Calculated properties

Crystal  Space group  Theory  Elastic constant C44 [GPa]  Poisson's ratio (Hill average)  Longitudinal speed of sound in a polycrystal [km/s]  Transverse speed of sound in a polycrystal [km/s]  Elastic Debye temperature [K]  measured
Ti-Ni-Bi compound Ti6NiBi2  P-62m  PET-OMat-S (machine-learned potential)  58.88  0.313  4.644  2.423  304.7  -
CuAu-type CuInS2  -  BEEF-vdW  33.02  0.322  4.529  2.321  274.9  CuInS2 (I-42d): Debye temperature 264 K (bulk)
hcp Ni  P63/mmc  MEAM (force field)  75.13  0.283  5.930  3.260  487.4  Ni (Fm-3m): longitudinal speed of sound 6.04 km/s (polycrystal, 295 K), transverse speed of sound 2990 m/s; Ni (fcc, Fm-3m): Poisson's ratio 0.3 (298 K); Ni (phase not stated): Debye temperature 450 K (low-temperature limit, approximate)
HfSiC2  R3m  SevenNet-0 (machine-learned potential)  23.39  0.380  5.905  2.598  371.1  -